* trigonal BeSnS2 (P3m1, no. 156): GGA-PBEsol (remark: without LO-TO splitting) highest zone-center phonon frequency 591 cm⁻¹
* orthorhombic MgTi3N4 (Cmmm, no. 65): phonons alone in r2SCAN, at 300 K mean free path of electrons at 300 K in r2SCAN 3.9 nm
* OsPS (P21/c): r2SCAN meta-GGA density 9.12 g/cm³, energy above competing phases -91 meV/atom, cohesive energy 5.46 eV/atom [measured: density 9.24 g/cm³ (arsenopyrite type, 298 K, X-ray density)]
* rhombohedral TlScO2 (R-3m, no. 166): r2SCAN, of the electrons alone, at long wavelengths refractive index 2.810, birefringence 0.468
* tetragonal CuIr (P4/mmm, no. 123): PET-OMAD-S (machine-learned potential) shear modulus (Hill average) 81.69 GPa, Young's modulus (Hill average) 219.6 GPa, highest zone-centre vibration of the computed cell 243.4 cm⁻¹, energy of mixing from Ir and Cu in the Fm-3m structure 253.9 meV/atom, Poisson's ratio (Hill average) 0.344, longitudinal speed of sound in a polycrystal 4.559 km/s
* RbNbOCl4 (P4): r2SCAN meta-GGA net magnetic moment 0.00 μB per atom
* SrRh4BiAs2 (P4/mmm): r2SCAN meta-GGA bulk modulus 93 GPa
* B27 TiSi: GGA-PBEsol formation energy -0.86 eV per atom [measured: formation enthalpy -39.2 kcal/mol (298 K)]
* GaN: PBE0 computed band gap 3.81 eV [measured: band gap 3.4 eV (wurtzite, optical)]
* monoclinic Pd2Ni3 (C2/m, no. 12), (001)-oriented surface, film thickness 10.9 Å: GGA-PBE mean distance to the nearest neighbour 2.491 Å, distance between the film's outermost nuclei 9.325 Å, shortest distance between two atoms 2.439 Å
* tetragonal Zr2TiAlH (P4/mmm, no. 123): r2SCAN meta-GGA net magnetic moment 0.00 μB per atom
* Ca2Pt3Ge (R-3m): r2SCAN meta-GGA volume 18.4 Å³ per atom